Simulation summary

K2NiCr2Se6 (space group C2/m)
functional: HSE06
calculated energy band gap: 0.88 eV

Pb3Bi2Se6 (space group R-3m)
functional: r²SCAN+rVV10
remark: without LO-TO splitting
ω_max(Γ): 171 cm⁻¹

beta-Si3N4 (space group P63/m), Cd on Si's site
functional: DD-RSH-CAM
remark: further charges may be stable
zero-phonon line energy E_ZPL for capture of an electron by the defect with charge -1: 4.63 eV
lattice relaxation energy for electron capture by the -1 charge state: 0.98 eV
avg. phonon energy (e⁻ capture at q = -1): 92 meV
lower limit on the Huang–Rhys factor for electron capture by a center of charge -1: 10.7
classical barrier for nonradiative electron capture in the -1 charge state: 3.41 eV
PL peak position for radiative electron capture by the -1 charge state: 3.65 eV

Na6RaO4 (space group P4_2/nmc)
functional: r²SCAN
ΔE_f: -1.52 eV/atom

InSbBr4 (space group C2/c)
functional: r²SCAN+rVV10
volume: 33.6 A^3/atom

AlTi4N3 (space group P6_3/mmc)
functional: r²SCAN
temperature coefficient of resistance (TCR) at 300 K: 0.46 % per K
resistivity ρ at T = 77 K: 2.6 μΩ cm
8 nm wire resistivity at 300 K along the best of three axes: 100 μΩ cm
electronic mean free path λ at T = 300 K weighted by contribution to the current: 13 nm
Drude lifetime τ_D at T = 300 K: 39 fs
electronic thermal conductivity from the Wiedemann–Franz law at 300 K: 16 W/m·K

MgSiO3 (space group R3c)
functional: rMS-RPBEl
volume: 8.6 A^3/atom
expt.: MgSiO3 (Pbca): volume = 10.40 Å³/atom (diffraction)

Zr3AuC (space group Cmcm)
functional: r²SCAN
remark: metallic, and in good metals electrons carry most of the heat
ratio of bulk to shear moduli (K/G): 2.05
longitudinal wave velocity: 5.28 km/s
transverse speed of sound: 2.87 km/s
average sound velocity: 3.20 km/s
Debye temperature (Θ_D): 363 K
minimum lattice contribution to the thermal conductivity: 0.89 W/m·K

BaInSn (space group Imm2)
functional: r²SCAN
optical dielectric constant (real part, 633 nm): 5.8
imaginary dielectric function ε_2(633 nm): 22

ScPdNi4 (space group F-43m), [110] axis strained uniaxially by -3%
functional: r²SCAN
remark: without LO-TO splitting
ω_max(Γ): 381 cm⁻¹

FeGeAsO (space group P4/nmm)
functional: r²SCAN+rVV10
remark: In frozen waves, with the same functional and other k-points, the mode nearest to the one at 323 cm⁻¹ lies at 282, so that frequency is doubtful
percent change in lattice parameter a per 1% change in volume: 0.10
Δc/c_0 in percent at a ΔV/V_0 of 1%: 0.79

Sr2ZnP2 (space group Cmc2_1)
functional: GW (G0W0@r²SCAN)
calculated minimum direct energy gap: 1.72 eV
renormalisation factor Z at the valence-band maximum: 0.76
QP weight at the CBM: 0.78
calculated E_g (with SOC): 1.72 eV
calculated lowest direct bandgap including spin-orbit interaction: 1.72 eV

Ba4PdPt (space group C2/c)
functional: r²SCAN+rVV10
magnetic moment per atom: 0.07 μ_B/atom

A15 Mo3Ge (space group Pm-3n), Nb substituting for Ge, 25% Nb
functional: LDA
density of electronic states g(E) within roughly 0.4 eV on either side of the Fermi level: 0.595 states/eV per atom

C12H22CdCl2N4S2 (space group P-1)
functional: HSE06
calculated minimum direct energy gap: 5.04 eV
calculated E_g (with SOC): 5.00 eV

NiGa2 (space group Fm-3m)
functional: r²SCAN
imaginary dielectric function ε_2 (interband only) at 3 eV: 24
imaginary dielectric function ε_2 (interband only) at 5 eV: 6.2

Ca2TaN3 (space group Cmc2_1)
functional: r²SCAN
mean Bader effective charge Q_B of Ca: 1.47 e
mean Bader effective charge Q_B of Ta: 2.40 e
mean Bader effective charge Q_B of N: -1.78 e

Bi3InO7 (space group C222_1)
functional: r²SCAN
energy above the convex hull: 87 meV/atom
cohesive energy of the solid: 3.89 eV/atom
mass density: 8.91 g/cm³
formation enthalpy with spin-orbit coupling: -1.106 eV/atom

SrMo2O2(P2O7)2 (space group P2_1/c)
functional: r²SCAN+U
Sr RMS displacement per axis at 298 K: 0.099 Å
Mo RMS displacement per axis at 298 K: 0.068 Å
P RMS displacement per axis at 298 K: 0.075 Å
O RMS displacement per axis at 298 K: 0.104 Å

C2H4N4S (space group P2_1/c)
functional: r²SCAN+rVV10
C 2p electron count per atom (filled states): 2.0
carbon 2p band centre (filled states only, valence band top at zero): -6.58 eV
H 1s electron count per atom (filled states): 0.5
hydrogen 1s band centre (filled states only, valence band top at zero): -8.14 eV
N 2p electron count per atom (filled states): 3.9
nitrogen 2p band centre (filled states only, valence band top at zero): -5.05 eV

VCrB2 (space group Amm2)
functional: isotropic Eliashberg theory in r²SCAN
isotropic Migdal–Eliashberg critical temperature: 2.1 K

SrSe (space group P6_3/mmc), in the unit cell of SrTe
functional: HSE06
calculated energy band gap: 2.84 eV
expt.: unstrained SrSe (NaCl type, Fm-3m): optical gap = 3.73 eV (300 K, absorption edge)

Cu2MgSiS4 (space group Pmn21)
functional: r²SCAN
highest linear electro-optical (Pockels) coefficient: 0.47 pm/V
maximum electro-optic figure of merit n³r: 7.28 pm/V
max. EO figure of merit n³r/ε_r (ε_r parallel to the field): 0.88 pm/V

wurtzite MgSe (space group P63mc)
functional: PBE0
calculated minimum direct energy gap: 4.283 eV
expt.: MgSe (zinc blende, F-43m): band gap = 4.05 eV (300 K)